DFT results

Within HSE06, the potassium iron aluminum hydride KFeAlH6 [C2/m, monoclinic] is found to have a calculated E_gap of 4.05 eV. W2SSe3 [P-1] was studied in HSEsol, where its calculated E_gap equals 0.00 eV. Within HSE06, the iron ruthenium sulfide Fe8RuS8 [Fm-3m, cubic] is found to have a calculated E_gap of 0.89 eV. SrLa2O4 [Fd-3m] was studied in HSE06, where its calculated E_gap equals 5.16 eV. Within HSE06, the potassium strontium magnesium bromide K2SrMgBr6 [P21/c, monoclinic] is found to have a calculated E_gap of 5.62 eV. BiSbTe5 [Cm] was studied in LDA (VWN), where its calculated E_gap equals 0.28 eV. Within HSE06, the rubidium aluminum phosphide RbAlP [C2/m, monoclinic] (uniaxially strained by +1.6% along [010]) is found to have a calculated E_gap of 1.14 eV. Br4 Cl2 Rb2 Ti1 [I4/mmm, tetragonal] was studied in HSE06, where its calculated E_gap equals 2.72 eV. Within HSE06, K8H3Br4Cl [R-3m] is found to have a calculated E_gap of 4.88 eV. When unstrained SiC (6H, P63mc) is measured, the band gap is 3.0 eV (300 K, indirect). 6H-SiC (+0.8% (0001) biaxial strain) was studied in HSE06, where its calculated E_gap equals 2.92 eV. Pd1 S3 Si1 [C2/m, monoclinic] (uniaxially strained by -1.5% along [010]) was studied in HSE06, where its calculated E_gap equals 2.29 eV. La6US12 [R-3] was studied in r2SCAN+rVV10, where its calculated E_gap equals 0.93 eV. Experimentally, unstrained Bi2Se2Te (alloy, R-3m) has a band gap of 0.25 eV (ARPES at 10-80 K). Bi2Se2Te [R3m] (+3% biaxial strain in the (0001) plane, other dimensions held) was studied in evGW0@r2SCAN, where its calculated E_gap equals 0.78 eV. Within HSE06, Ba2 Ga1 Ge1 P1 [P21/m, monoclinic] is found to have a calculated E_gap of 0.36 eV. the cadmium rhodium neptunium oxide Cd2RhNpO8 [Cmmm, orthorhombic] was studied in HSE06, where its calculated E_gap equals 1.75 eV. CaSc2SiO6 [Cc] was studied in HSE06, where its calculated E_gap equals 6.23 eV. Within optB86b-vdW, Ca2Cu2PAs [P-6m2] is found to have a calculated E_gap of 0.00 eV. Within r2SCAN+rVV10, C3H9Cl3GaSb [Pnma, orthorhombic] is found to have a calculated E_gap of 4.73 eV. intermetallic Co8Rh2Pt [C2/m, monoclinic] was studied in HSE06, where its calculated E_gap equals 0.00 eV. As2 Bi1 Li12 P1 [Imm2, orthorhombic] (under uniaxial strain of -3.6% in the [010] direction, other dimensions fixed) was studied in HSE06, where its calculated E_gap equals 0.90 eV. ordered ZnS0.5Se0.5 [I-42d, tetragonal] was studied in HSE06, where its calculated E_gap equals 2.75 eV. the barium thallium arsenide BaTl2As2 [R-3m, rhombohedral] was studied in PBEsol, where its calculated E_gap equals 0.00 eV. As1 Ga24 In7 O48 [Cm, monoclinic] (start: r²SCAN) was studied in GW (G₀W₀@r2SCAN), where its calculated E_gap equals 2.64 eV. Within r2SCAN, intermetallic TiRhPtCu [F-43m, cubic] is found to have a calculated E_gap of 0.00 eV.